Calculated properties

DFT-r2SCAN predicts that SrV4Si2 [Cmmm] (remark: the magnetic order is undecided) has a maximum local magnetic moment of 0.79 Bohr magnetons, a volume magnetization μ0M of 0.00 T, a magnitude of the spin polarization at the Fermi level of 0.00 % and an energy by which FM order is favored over the best competing order of -3.2 meV per magnetic atom. r2SCAN+U predicts that CaGdTiMoO6 [P2_1] (remark: the magnetic order is undecided) has a maximum local magnetic moment of 6.83 Bohr magnetons, a volume magnetization μ0M of 0.00 T and an energy by which FM order is favored over the best competing order of -62 meV per magnetic atom. DFT-r2SCAN predicts that CsFeSe2 [Immm] has a maximum local magnetic moment of 3.36 Bohr magnetons, a volume magnetization μ0M of 0.00 T and an energy by which FM order is favored over the best competing order of -532 meV per magnetic atom. DFT-r2SCAN gives CoSnSi2 [P4/mmm] a maximum local magnetic moment of 0.97 Bohr magnetons, a volume magnetization μ0M of 0.19 T, a magnitude of the spin polarization at the Fermi level of 5 % and an energy by which FM order is favored over the best competing order of 6 meV per magnetic atom. DFT-r2SCAN gives UAl4C4 [I4/m] a maximum local magnetic moment of 1.81 Bohr magnetons, a volume magnetization μ0M of 0.00 T and an energy by which FM order is favored over the best competing order of -71 meV per magnetic atom. In experiments on CoFe2O4 (Fd-3m), the saturation magnetisation is 0.53 T (spinel, saturation). r2SCAN+U predicts that spinel CoFe2O4 has a maximum local magnetic moment of 4.00 Bohr magnetons, a volume magnetization μ0M of 1.08 T and an energy by which FM order is favored over the best competing order of -93 meV per magnetic atom. DFT-r2SCAN predicts that MoNi4P [P2_1/m] (remark: the magnetic order is undecided) has a maximum local magnetic moment of 0.81 Bohr magnetons, a volume magnetization μ0M of 0.25 T, a magnitude of the spin polarization at the Fermi level of 40 % and an energy by which FM order is favored over the best competing order of 0.0 meV per magnetic atom. r2SCAN+U gives Ni2IrO5 [P-1] a maximum local magnetic moment of 1.55 Bohr magnetons, a volume magnetization μ0M of 0.32 T, a magnitude of the spin polarization at the Fermi level of 14 % and an energy by which FM order is favored over the best competing order of 9 meV per magnetic atom. DFT-r2SCAN gives Ni2Rh2Zn [I4/mmm] (remark: the magnetic order is undecided) a maximum local magnetic moment of 0.91 Bohr magnetons, a volume magnetization μ0M of 0.54 T, a magnitude of the spin polarization at the Fermi level of 70 % and an energy by which FM order is favored over the best competing order of 1 meV per magnetic atom. DFT-r2SCAN predicts that CoO2 [Pnma] has a maximum local magnetic moment of 0.61 Bohr magnetons, a volume magnetization μ0M of 0.00 T, a magnitude of the spin polarization at the Fermi level of 0.00 % and an energy by which FM order is favored over the best competing order of -14 meV per magnetic atom. DFT-r2SCAN predicts that Ba2ScWO6 [Fm-3m] (remark: the magnetic order is undecided) has a maximum local magnetic moment of 0.20 Bohr magnetons, a volume magnetization μ0M of 0.00 T, a magnitude of the spin polarization at the Fermi level of 0.00 % and an energy by which FM order is favored over the best competing order of -6 meV per magnetic atom. r2SCAN+U predicts that Ba2MnF7 [P2_1/c] (remark: the magnetic order is undecided) has a maximum local magnetic moment of 3.28 Bohr magnetons, a volume magnetization μ0M of 0.31 T and an energy by which FM order is favored over the best competing order of 0.0 meV per magnetic atom. DFT-r2SCAN predicts that L21 Ir2MnAl has a maximum local magnetic moment of 3.77 Bohr magnetons, a volume magnetization μ0M of 0.00 T, a magnitude of the spin polarization at the Fermi level of 0.00 % and an energy by which FM order is favored over the best competing order of -31 meV per magnetic atom. r2SCAN+rVV10 gives Zn2InCrS5 [Pc] (remark: the magnetic order is undecided) a maximum local magnetic moment of 2.88 Bohr magnetons, a volume magnetization μ0M of 0.19 T and an energy by which FM order is favored over the best competing order of 0.0 meV per magnetic atom. DFT-r2SCAN predicts that Sc3Zr2In3 [Immm] (remark: the magnetic order is undecided) has a maximum local magnetic moment of 0.36 Bohr magnetons, a volume magnetization μ0M of 0.00 T, a magnitude of the spin polarization at the Fermi level of 0.00 % and an energy by which FM order is favored over the best competing order of -4 meV per magnetic atom. DFT-r2SCAN predicts that DyUN2 [R-3m] (remark: 4f moments left out) has a maximum local magnetic moment of 1.73 Bohr magnetons, a volume magnetization μ0M of 0.00 T, a magnitude of the spin polarization at the Fermi level of 0.00 % and an energy by which FM order is favored over the best competing order of -23 meV per magnetic atom. DFT-r2SCAN gives YZrFe4 [F-43m] a maximum local magnetic moment of 2.56 Bohr magnetons, a volume magnetization μ0M of 0.86 T and a magnitude of the spin polarization at the Fermi level of 16 %. In the lab, NiO (Fm-3m) shows an ordered moment of 1.77 μB (for Ni). r2SCAN+U gives rock-salt NiO a maximum local magnetic moment of 1.69 Bohr magnetons. DFT-PBEsol predicts that Co7Pt [Fm-3m] has a maximum local magnetic moment of 1.82 Bohr magnetons, a volume magnetization μ0M of 1.56 T, a magnitude of the spin polarization at the Fermi level of 73 % and an energy by which FM order is favored over the best competing order of 88 meV per magnetic atom. DFT-r2SCAN gives Nb8V2Tc4O7 [P4/mmm] a maximum local magnetic moment of 1.28 Bohr magnetons, a volume magnetization μ0M of 0.00 T, a magnitude of the spin polarization at the Fermi level of 0.00 % and an energy by which FM order is favored over the best competing order of -123 meV per magnetic atom. r2SCAN+U gives CaMn16O32 [Pm] a maximum local magnetic moment of 3.25 Bohr magnetons, a volume magnetization μ0M of 0.00 T and an energy by which FM order is favored over the best competing order of -6 meV per magnetic atom. DFT-r2SCAN gives Ba2CuN2 [I4/mmm] (remark: the magnetic order is undecided) a maximum local magnetic moment of 0.29 Bohr magnetons, a volume magnetization μ0M of 0.11 T, a magnitude of the spin polarization at the Fermi level of 100 % and an energy by which FM order is favored over the best competing order of 3.2 meV per magnetic atom. r2SCAN+D4 predicts that Y4As3 [I-43d] (remark: the magnetic order is undecided) has a maximum local magnetic moment of 0.21 Bohr magnetons, a volume magnetization μ0M of 0.14 T, a magnitude of the spin polarization at the Fermi level of 26 % and an energy by which FM order is favored over the best competing order of 4 meV per magnetic atom. In the lab, TbTiSi (P4/nmm) shows an ordered moment of 8.5 μB (for Tb, give or take 0.3, at 2 K, by neutron diffraction, on a powder). DFT-r2SCAN gives TbTiSi [P4/nmm] (remark: 4f moments left out) a maximum local magnetic moment of 0.69 Bohr magnetons, a volume magnetization μ0M of 0.04 T, a magnitude of the spin polarization at the Fermi level of 19 % and an energy by which FM order is favored over the best competing order of -5 meV per magnetic atom. DFT-r2SCAN gives Mn3FeGe3 [C2/m] a maximum local magnetic moment of 3.47 Bohr magnetons, a volume magnetization μ0M of 1.27 T, a magnitude of the spin polarization at the Fermi level of 0.00 % and an energy by which FM order is favored over the best competing order of 8 meV per magnetic atom. DFT-r2SCAN predicts that CeIr2 [Fd-3m] (remark: the magnetic order is undecided) has a maximum local magnetic moment of 0.36 Bohr magnetons, a volume magnetization μ0M of 0.08 T, a magnitude of the spin polarization at the Fermi level of 4 % and an energy by which FM order is favored over the best competing order of 3 meV per magnetic atom. DFT-r2SCAN gives LiNiAlI6 [R3] (remark: the magnetic order is undecided) a maximum local magnetic moment of 1.44 Bohr magnetons, a volume magnetization μ0M of 0.08 T and an energy by which FM order is favored over the best competing order of 0.0 meV per magnetic atom. r2SCAN+U+rVV10 gives KNa3Ni8Co4O16 [Cmmm] a maximum local magnetic moment of 1.66 Bohr magnetons, a volume magnetization μ0M of 0.00 T and an energy by which FM order is favored over the best competing order of -101 meV per magnetic atom. DFT-r2SCAN predicts that CoNi2Bi2S2 [C2/m] has a maximum local magnetic moment of 1.16 Bohr magnetons, a volume magnetization μ0M of 0.00 T, a magnitude of the spin polarization at the Fermi level of 0.00 % and an energy by which FM order is favored over the best competing order of -14 meV per magnetic atom. r2SCAN+U gives Mn2FeRuO6 [R-3] a maximum local magnetic moment of 3.96 Bohr magnetons and a volume magnetization μ0M of 0.22 T. DFT-r2SCAN predicts that SrYO2 [P21/m] (remark: the magnetic order is undecided) has a maximum local magnetic moment of 0.13 Bohr magnetons, a volume magnetization μ0M of 0.00 T and a magnitude of the spin polarization at the Fermi level of 8 %. r2SCAN+rVV10 predicts that SnMo2O7 [Pnna] has a maximum local magnetic moment of 0.09 Bohr magnetons, a volume magnetization μ0M of 0.03 T and a magnitude of the spin polarization at the Fermi level of 32 %.